Calculated properties

| crystal | symmetry | system | theory | remark | computed band gap Eg [eV] | experimental value |
|---|---|---|---|---|---|---|
| SrCuCoF6 | C2 | - | HSE06 | - | 3.53 | - |
| trigonal MgMn3SSe3 | P3m1, #156 | - | HSE06 | - | 2.08 | - |
| tetragonal MgAg2ZrSe4 | I-4, #82 | - | HSE12s | - | 2.66 | - |
| LaBrClI | P-1 | 2 + 2 superlattice | DSH | - | 4.82 | - |
| C9H10F6O5 | P21 | - | HSE06 | - | 6.60 | - |
| Tl3U2NpSe6 | C2/m | - | HSE06 | - | 1.01 | - |
| monoclinic GaAl3N4 | C2/m, #12 | -2% isotropic strain within the (001) plane | HSE06 | - | 4.60 | Al0.75Ga0.25N (alloy, wurtzite, P63mc): band gap 5.25 eV (film, 300 K, deep-UV photoluminescence) |
| (110) tetragonal AgCu2 surface | I4/mmm, #139 | 5.7 Å thick film | HSE06 | - | 0.00 | - |
| triclinic AgAu2F12 | P-1, #2 | - | HSE06 | - | 2.44 | - |
| triclinic AuInTe2 | P1, #1 | (001) in-plane biaxial strain of +1.6%, no out-of-plane cell relaxation | r2SCAN | - | 1.15 | - |
| rock salt strontium oxide | Fm-3m, #225 | (001) in-plane biaxial strain of +1.6%, no out-of-plane cell relaxation | r²SCAN+D3(BJ)-ATM | - | 3.73 | unstrained SrO (Fm-3m): band gap 5.7 eV |
| BiCoFeO5 | Pbam | - | HSE06 | - | 0.00 | - |
| monoclinic Ag3SnF7 | Cm, #8 | - | PBEsol | - | 0.69 | - |
| SmNiAs | P-6m2 | - | HSE06 | 4f levels left out | 0.00 | - |
| Ag4WO5 | I4/m | +1% biaxial strain in the (001) plane | HSE06 | - | 0.90 | - |
| MgGa2O4 | Pnma | - | evGW0@r²SCAN | - | 5.50 | - |
| triclinic SrAlSi5O2N7 | P1, #1 | - | HSE06 | - | 4.75 | - |
| CsRbKBi | F-43m | on the lattice of CsRbKSb | r²SCANh | - | 1.43 | - |
| BaTiO3 | Amm2 | - | B3LYP | - | 3.89 | BaTiO3 (P4mm): band gap 3.3 eV (n-type) |
| (11-20) trigonal NbW4Mo surface | P3m1, #156 | 6.7 Å thick film | r²SCAN+SOC | - | 0.00 | - |
| TaPd2Cu | P4/mmm | (110) surface, 10.0 Å film | r²SCAN+SOC | - | 0.00 | - |
| orthorhombic VNbO4 | Cmm2, #35 | - | SCAN | - | 0.00 | - |
| tetragonal CoIn2 | I4/mcm, #140 | - | HISS | doubtful | 0.00 | - |
| rhombohedral TlZnF6 | R-3, #148 | - | r2SCAN | - | 0.00 | - |